α-Sn (Fd-3m): theory against experiment

C44: calculated: PBE+D3 27.6 GPa; rev-vdW-DF2 25.07 GPa; WC 27.62 GPa; r²SCAN+D3 33.5 GPa; HSEsol 35.6 GPa; revTPSS 25.14 GPa; optB86b-vdW 26.2 GPa; LDA 34.23 GPa; PBE0 37 GPa; PBE 25.92 GPa; r²SCAN 31.88 GPa; PBEsol 27.75 GPa; LAK 29.43 GPa; BLYP 21.56 GPa | expt.: 36.2 GPa (gray tin); 36 GPa (gray tin (α), single crystal)
Lattice constant a: calculated: PBE 6.653 Å; LDA 6.474 Å; optB88-vdW 6.632 Å; PBEsol 6.537 Å; HSE06 6.556 Å; HSEsol 6.486 Å; r²SCAN+rVV10 6.533 Å; PBE0 6.546 Å; HSE06+D3 6.461 Å; rev-vdW-DF2 6.606 Å; LAK 6.738 Å; r²SCAN 6.566 Å; revPBE 6.71 Å; vdW-DF2 6.873 Å | expt.: 6.491 Å (α, diamond, 298 K); 6.49 Å (α (grey, cubic)); 6.46 Å (α)
Volume: calculated: PBEsol 34.93 Å³/atom; vdW-DF2 41.51 Å³/atom; optB86b-vdW 35.74 Å³/atom; PBE 36.83 Å³/atom; WC 34.81 Å³/atom; BEEF-vdW 37.9 Å³/atom; HSE06 35.22 Å³/atom; PBEsol+SOC 35.08 Å³/atom; PET-OMat-S (machine-learned potential) 36.83 Å³/atom; PBE0 35.05 Å³/atom; vdW-DF3-opt2 35.85 Å³/atom; LDA 33.69 Å³/atom; r²SCAN 35.37 Å³/atom; r²SCAN-L 35.61 Å³/atom | expt.: 34.19 Å³/atom (diffraction)
Debye temperature: calculated: PBE 194.6 K; LDA 209.3 K; rSCAN 213.2 K; r²SCAN 214.7 K; LAK 209.7 K; revTPSS 192.4 K; r²SCAN+rVV10 213.1 K; PBEsol 200.1 K; AM05 204.3 K; PW91 194.9 K; PBEsol+D3(BJ) 199.9 K; PBE+D3(BJ) 194.8 K; MACE-MPA-0 (machine-learned potential) 141.9 K; PET-OMat-S (machine-learned potential) 180.6 K | expt.: 210 K (gray)
Density: calculated: PBE+D3(BJ) 5.553 g/cm³; r²SCAN 5.57 g/cm³; r²SCAN+rVV10 5.66 g/cm³; LDA 5.804 g/cm³; PBEsol 5.646 g/cm³; PBE 5.355 g/cm³ | expt.: 5.75 g/cm³ (grey, diamond, 298 K); 5.765 g/cm³ (diamond, 293 K); 5.76 g/cm³ (grey, 298 K)
Entropy at 300 K: calculated: PET-OMAD-S (machine-learned potential) 45.04 J/(K mol Sn); PBEsol 44.04 J/(K mol Sn); r²SCAN 42.95 J/(K mol Sn) | expt.: 44.1 J/(mol K) (standard entropy, 298.15 K, evaluated compilation); 44.14 J/(mol K) (standard entropy, grey, 298 K); 44 J/(mol K) (standard entropy, grey, 298 K); 44.8 J/(mol K) (standard entropy, gray, diamond, 298 K, third-law calorimetry)
Cohesive energy: calculated: r²SCAN 3.26 eV/atom; the RPA on formation and cohesion (on r²SCAN's orbitals) 3.34 eV/atom; PBE 3.17 eV/atom; r²SCAN+rVV10 3.47 eV/atom | expt.: 72 kcal/mol, or 3.12 eV per atom (grey tin, diamond structure, enthalpy of atomisation at 298 K); 3.14 eV per atom (α, 0 K); 72.2 kcal/mol, or 3.13 eV per atom (gray tin, atomization energy); 304.2 kJ/mol, or 3.153 eV per atom (grey tin (diamond), 298 K, standard enthalpy of atomisation)
Heat capacity at 300 K: calculated: r²SCAN 24.2 J/(K mol Sn); PBEsol 24.26 J/(K mol Sn); PET-OMAD-S (machine-learned potential) 24.21 J/(K mol Sn) | expt.: 25.8 J/(mol K) (heat capacity, 298.15 K, evaluated compilation); 25.77 J/(mol K) (heat capacity, gray tin, 298 K); 26 J/(mol K) (heat capacity, grey, 298 K)
Formation energy: calculated: r²SCAN 0 eV/atom; r²SCAN+rVV10 0 eV/atom; PBE 0 eV/atom | expt.: -2.09 kJ/mol, or -0.0217 eV/atom (formation enthalpy, grey tin, 298 K, relative to white tin); -2.1 kJ/mol, or -0.0218 eV/atom (formation enthalpy, grey, relative to white Sn); -2 kJ/mol, or -0.021 eV/atom (formation enthalpy, grey, 298 K); -2.1 kJ/mol, or -0.022 eV/atom (formation enthalpy, grey, 298 K, relative to white tin)
LO phonon: calculated: r²SCAN 188 cm⁻¹; PET-OMat, harmonic, on a structure that the potential relaxed and DFT didn't 178 cm⁻¹; PBE 172 cm⁻¹; HSE06+D3 204 cm⁻¹; BLYP 158 cm⁻¹; r²SCAN+D3 192 cm⁻¹; optB88-vdW 173 cm⁻¹; vdW-DF2 153 cm⁻¹; revPBE+D3 185 cm⁻¹; HSE06 194 cm⁻¹; PET-OMAD, harmonic, on a structure that the potential relaxed and DFT didn't 183 cm⁻¹; HSEsol 199 cm⁻¹; vdW-DF3-opt2 176 cm⁻¹; RPBE 167 cm⁻¹ | expt.: 197 cm⁻¹ (α-Sn, diamond structure, degenerate with TO); 6 THz, or 200 cm⁻¹ (α, 90 K, inelastic neutron scattering)